[PBEsol+DMFT] LaNi2P2 in I4/mmm, #139, +2% (001) biaxial strain, out-of-plane dimension fixed: linear specific heat coefficient γ = 5.195 mJ/(mol K²) [experiment: LaNi2P2 (I4/mmm): Sommerfeld coefficient 7.4 mJ/(mol K²) (at low temperatures, from the heat capacity, on a polycrystal)]
[r2SCAN] sodium metaphosphate (NaPO3) in P-1, #2: vib. entropy (50 K) = 6.5 J/(mol K), vib. entropy (100 K) = 24.0 J/(mol K), vib. entropy (200 K) = 60.5 J/(mol K), vib. entropy (298 K) = 90.5 J/(mol K), vib. entropy (600 K) = 158.0 J/(mol K), vib. entropy (1000 K) = 216.0 J/(mol K) [experiment: Na3P3O9 (Pnma): standard entropy 68.47 cal/(mol K) (298 K, low-temperature heat capacity)]
[r2SCAN] Sc4Ag3In2 in C2/m, #12: energy above the convex hull = 80 meV/atom, energy of cohesion = 3.61 eV/atom, density of states at the Fermi level = 0.57 per eV per atom, γ_band = 12.06 mJ/(mol K²), theoretical density = 6.59 g cm⁻³
[r2SCAN] ScMgZr2 in P4/mmm: energy above the convex hull = 92 meV/atom, energy of cohesion = 4.22 eV/atom, density of states at the Fermi level = 1.27 per eV per atom, γ_band = 11.96 mJ/(mol K²), theoretical density = 4.54 g cm⁻³
[r2SCAN] SrCaLa2Ir in P4/mmm: energy above the convex hull = 40 meV/atom, energy of cohesion = 4.15 eV/atom, density of states at the Fermi level = 0.63 per eV per atom, γ_band = 7.35 mJ/(mol K²), theoretical density = 5.22 g cm⁻³, formation enthalpy with spin-orbit coupling = -0.357 eV/atom
[r2SCAN] Sr2ZnIn2 in Amm2, #38: energy above the convex hull = 78 meV/atom, energy of cohesion = 2.39 eV/atom, density of states at the Fermi level = 0.55 per eV per atom, γ_band = 6.40 mJ/(mol K²), theoretical density = 5.21 g cm⁻³
[r2SCAN] TaPtGe in Pnma: energy above the convex hull = 93 meV/atom, energy of cohesion = 6.28 eV/atom, density of states at the Fermi level = 0.45 per eV per atom, γ_band = 3.21 mJ/(mol K²), theoretical density = 15.55 g cm⁻³, formation enthalpy with spin-orbit coupling = -0.425 eV/atom
[r2SCAN+rVV10] Ba2PdAuBi2 in P-6m2, #187: energy above the convex hull = 0.0 meV/atom, energy of cohesion = 3.85 eV/atom, density of states at the Fermi level = 0.25 per eV per atom, γ_band = 3.60 mJ/(mol K²), theoretical density = 8.64 g cm⁻³, formation enthalpy with spin-orbit coupling = -0.865 eV/atom